At the PET-OMat-S (machine-learned potential) level, LaAuS2 (space group P21/m, monoclinic) shows a softest optical mode frequency at q = 0 (negative if unstable) of 20.88 1/cm.
According to HSE06, TiCu5 (space group Cmmm, orthorhombic) has a softest optical mode frequency at q = 0 (negative if unstable) of 128.1 1/cm.
At the PET-OMat-S (machine-learned potential) level, Ta3In (space group P4/mmm, tetragonal) shows a softest optical mode frequency at q = 0 (negative if unstable) of 111.7 1/cm.
At the PBEsol level, herzenbergite (tin monosulfide) (-1.2% equibiaxial strain in (010)) (remark: doubtful: it relaxed to a cell whose proportions differ from the given one's by over 8%) shows a softest optical mode frequency at q = 0 (negative if unstable) of 39.66 1/cm, a lattice thermal conductivity (κxx + κyy + κzz)/3 at 300 K of 2.226 W/(m·K) and an average κL at 300 K (isotopically pure) of 2.264 W/(m·K). In experiments on unstrained SnS (Pnma), the thermal conductivity is 2.42 W/(m K) (single crystal, 300 K, light flash and DSC).
According to EAM (force field), B19 TiAu (space group Pmma) (+1.5% biaxial strain in the (001) plane) has a softest optical mode frequency at q = 0 (negative if unstable) of 51.11 1/cm.
At the PET-OMat-S+D3(BJ) (machine-learned potential) level, MgHgZn3S5 (space group R3m, rhombohedral) shows a softest optical mode frequency at q = 0 (negative if unstable) of 28.85 1/cm.
At the PBEsol level, NbAsS (space group Immm, orthorhombic) (+3% uniaxial strain parallel to [001]) shows a softest optical mode frequency at q = 0 (negative if unstable) of 36.11 1/cm.
According to r²SCAN, Al3BN2As2 (space group Cm) has a softest optical mode frequency at q = 0 (negative if unstable) of 105.7 1/cm.
According to r²SCAN, TlCdInI2Br4 (space group C2, monoclinic) has a softest optical mode frequency at q = 0 (negative if unstable) of 26.48 1/cm, a mean high-frequency relative permittivity of 4.062 and a zero-frequency electronic refractive index (directional average) of 2.016.
According to PET-OMat-S (machine-learned potential), HfTiPd2W2 (space group Imm2, orthorhombic) has a softest optical mode frequency at q = 0 (negative if unstable) of -33.65 1/cm.
According to LDA, Y3InS6 (space group R3) has a softest optical mode frequency at q = 0 (negative if unstable) of 73.38 1/cm.
According to r²SCAN, CoMn (space group R-3m) has a softest optical mode frequency at q = 0 (negative if unstable) of 122.2 1/cm.
At the PBEsol level, MoCo3 (space group P63/mmc, hexagonal) (in the MoRh3 lattice) shows a softest optical mode frequency at q = 0 (negative if unstable) of 57.27 1/cm.
At the PBEsol level, Cu7Si (space group Fm-3m, cubic) (+1% uniaxial strain parallel to [110]) shows a softest optical mode frequency at q = 0 (negative if unstable) of 82.95 1/cm.
At the SevenNet-0 (machine-learned potential) level, Sr2MgAl (space group P4mm) shows a softest optical mode frequency at q = 0 (negative if unstable) of 46.65 1/cm.
According to PBEsol, NaIrS2 (space group P-3m1, trigonal) has a softest optical mode frequency at q = 0 (negative if unstable) of 113.9 1/cm.
At the PET-MAD-S 1.6 (machine-learned potential) level, Cs3NaAu4 (space group Pm-3m, cubic) shows a softest optical mode frequency at q = 0 (negative if unstable) of -51.02 1/cm.
At the r²SCAN level, CaRu2GeAs (space group I4mm, tetragonal) (+0.5% equibiaxial strain in (100)) shows a softest optical mode frequency at q = 0 (negative if unstable) of 142.5 1/cm.
According to SevenNet-0 (machine-learned potential), MgGeP2 (space group I-42d) (+2% biaxial strain in the (100) plane) has a softest optical mode frequency at q = 0 (negative if unstable) of 102.3 1/cm.
According to PET-OMat-S (machine-learned potential), B1 barium telluride (-1.5% equibiaxial strain in (110)) has a softest optical mode frequency at q = 0 (negative if unstable) of 85.97 1/cm, a lattice thermal conductivity (κxx + κyy + κzz)/3 at 300 K of 6.817 W/(m·K) and an average κL at 300 K (isotopically pure) of 6.986 W/(m·K).
At the BEEF-vdW level, AcSCl (space group F-43m, cubic) (+1% equibiaxial strain in (111)) shows a softest optical mode frequency at q = 0 (negative if unstable) of 138.2 1/cm.
At the r2SCAN+D3(BJ) level, Hf3S2Se3Te (space group P3m1, trigonal) (-2.4% equibiaxial strain in (0001)) shows a softest optical mode frequency at q = 0 (negative if unstable) of 17.77 1/cm.
According to PBEsol, NiZrO3 (space group R-3, rhombohedral) (+0.5% equibiaxial strain in (10-10)) has a softest optical mode frequency at q = 0 (negative if unstable) of 162.8 1/cm.
At the LDA level, BaPtF6 (barium hexafluoroplatinate) (space group R-3m, rhombohedral) shows a softest optical mode frequency at q = 0 (negative if unstable) of -87.51 1/cm.